The ionization energy of P is 1012 kJ/mol.

The element S has an ionization energy of 1000 kJ/mol.

Cl has an ionization energy of 1251 kJ/mol.

Ar's ionization energy is 1521 kJ/mol.

Tables give the ionization energy of K as 419 kJ/mol.

Ca has an ionization energy of 590 kJ/mol.

What is the ionization energy of Sc? It is 633 kJ/mol.

The ionization energy of the Ti atom is 659 kJ/mol.

For V, the ionization energy is 651 kJ/mol.

The measured ionization energy of Cr is 653 kJ/mol.